Simulation summary

HSE06 run on GdTa₃O₉(10-2) surface [#11], 2 O termination above 2 O and O, from the bulk band edges finished: CBM depth below vacuum = 3.8 eV
r2SCAN run on ScMgCo4 [F-43m] finished: reflectance at 450 nm = 57 %, reflectance at 550 nm = 59 %, reflectance at 633 nm = 68 %, reflectance at 650 nm = 68 %
r2SCAN run on barite-type barium chromate finished: modulus of rigidity = 13.2 GPa, tensile modulus = 36.7 GPa, Poisson's ratio ν = 0.39, mass density = 4.55 g/cm³, bulk modulus under hydrostatic loading = 53.9 GPa, universal elastic anisotropy index = 12 [experiment: density = 4.498 g/cm³ (orthorhombic, barite type), bulk modulus = 53 GPa (high-pressure X-ray diffraction in methanol-ethanol)]
r2SCAN run on CaNiGa3 [I4mm] finished: Bader volume averaged over Ca sites = 13.8 Å^3, Bader volume averaged over Ni sites = 17.4 Å^3, Bader volume averaged over Ga sites = 19.4 Å^3
r2SCAN shifted to the HSE06 gap run on CuAuGa₂Se₄ [#82] finished: calculated optical absorption onset relative to E_g = 0.06 eV, direct absorption onset at α = 10 μm⁻¹ = 2.20 eV, direct contribution to the absorption coefficient at 589 nm = 8.9 per μm, ideal solar cell efficiency for a 0.5 μm thick absorber with direct absorption only = 26.7 %
LDA run on MgZr₃N [#221] finished: minimum optical phonon frequency ω_min at the Γ point (imaginary modes negative) = 177.9 cm^-1
HSE06 run on Na₂VOF₅ [#1] finished: calculated energy band gap = 5.0 eV
r2SCAN with HSE06 band edges run on Ga₂S₃ (gallium(III) sulfide) [#44], fluorine incorporated on the sulfur sublattice (F_S), Wyckoff site 2a, x = 0, y = 0, z = 0.24 finished: 0–0 transition energy for hole capture starting from charge state 0 = 1.58 eV, reorganization energy for hole capture by the q = 0 defect = 1.05 eV, mean phonon energy ħω for hole capture at q = 0 = 31 meV, HR factor S, lower limit (h⁺ capture, charge state 0) = 33.8, classical nonradiative hole-trapping barrier (defect charge 0 before capture) = 0.07 eV
LDA run on C₉H₅N [#2], +0.75% (001) biaxial strain finished: calculated energy band gap = 2.8 eV
HSE06+D3 run on C₂HgN₂S₂ [#12], under 0.5 GPa (remark: without LO-TO splitting) finished: highest Γ-point phonon frequency = 2234 cm^-1 [experiment: C2HgN2S2 (C2/m) at ambient pressure: highest zone-centre phonon = 2112 cm⁻¹ (Raman spectroscopy)]
r2SCAN with HSE06 band edges run on SrHg₂O₂Cl₂ [#14], chlorine antisite on the oxygen site (Cl_O), Wyckoff position 4e at (0.33, 0.08, 1.0) finished: transition level ε(+/-) measured from the VBM = 2.37 eV, transition level ε(+/-) measured down from the CBM = 0.71 eV
r2SCAN run on SrNi₄O₈ [#166] finished: crystal elongation from the Wulff construction = 1, Wulff shape flatness = 1.16, ⟨γ⟩_Wulff = 0.871 J m-2, energy of formation of a 5 nm nanocrystal = -1.287 eV per atom
r2SCAN run on Bi₂Ir₂O₇ (bismuth iridate) [#227] finished: net magnetization = 0.0 Bohr magnetons per atom
LDA+SOC run on ordered Hf₀.₂₅Ti₀.₇₅C [#65] finished: density of states N(E) averaged over approximately E_F ± 0.2 eV = 0.151 states/eV per atom
r2SCAN+U run on Sr₂Cr₂F₁₀·H₂O [#64] finished: number of electrons in occupied 2p states per F atom = 5.7, occupied F 2p band center relative to the valence band maximum = -3.46 eV
r2SCAN, harmonic run on Ca7Zn16GeSb16 [C2/m], element: Ge finished: min. optical phonon freq. at Γ (DFT-r2SCAN, neg. if imag.) = -12 cm^-1, highest q = 0 phonon frequency from the analytic part of the r2SCAN dynamical matrix = 192 cm^-1, lowest phonon frequency at cell-doubling wave vectors from r2SCAN (negative values denote imaginary modes) = -32 cm^-1, r2SCAN imaginary soft-mode frequency (most negative value, 0 if none) = -32 cm^-1, highest r2SCAN phonon frequency = 204 cm^-1
PET-OMAD-S (machine-learned potential) run on ordered Sc₀.₅Ga₀.₅N [#10], -2.4% (100) biaxial strain finished: volume per atom = 10 Å³/atom
r2SCAN run on Y₃Co₄B₄N₃ [#139] finished: unscreened intraband plasma energy = 2.30 eV, lowest bare plasma energy over all polarisations = 1.48 eV, energy of the lowest plasmon mode = 14.40 eV, solar absorptance α_s (opaque) = 50 %, daylight transmission at 10 nm thickness = 31 %, width of the photon-energy range with hyperbolic dispersion = 0.00 eV
HSE06 run on TlCoCrF6 [Cm] finished: highest Co on-site moment magnitude within atom-centered spheres = 2.65 μ_B, highest Cr on-site moment magnitude within atom-centered spheres = 2.41 μ_B
rMS-RPBEl run on Ba₃CaRu₂O₉ [#164] finished: density of states N(E) averaged over approximately E_F ± 0.4 eV = 0.610 states/eV per atom
r2SCAN run on Pd₃Pt [#139] finished: resistivity–mean free path product in the basal plane = 4.545 10⁻¹⁶ Ω m², ρ × λ parallel to the c axis = 4.769 10⁻¹⁶ Ω m²
SevenNet-0 (machine-learned potential) run on Cd₆Te₃S₂Se [#8] finished: E_form = -0.5 eV per atom
r2SCAN run on SrMg2 [Imma] finished: Mg quadrupolar coupling magnitude = 2.17 MHz, Mg NQR frequency ν_NQR (highest line) = 0.591 MHz
r2SCAN run on LaPtSi₂ [#63] finished: ε_2^inter(3 eV) = 11, ε_2^inter(5 eV) = 8.0